{"formula": "3R-MoSe2", "sg": "R3m", "case": "-0.75% uniaxial strain along [11-20]", "xc": "PET-OMAD-S+D3(BJ) (machine-learned potential)", "remark": "without LO-TO splitting", "top zone-centre optical mode [cm⁻¹]": 355, "observed": "MoSe2 (bilayer, P63/mmc): highest zone-centre phonon = 354 cm⁻¹ (few layers, 2 layers, 4 K, near-resonant Raman)"}
{"formula": "Ag2 Ca4 In1 Zn1", "sg": "R-3m", "xc": "DFT (r2SCAN)", "small-sphere absorption in water over the 400–700 nm range [μm²/μm³]": 36, "small-sphere absorption in water over the 700–1350 nm range [μm²/μm³]": 4.8}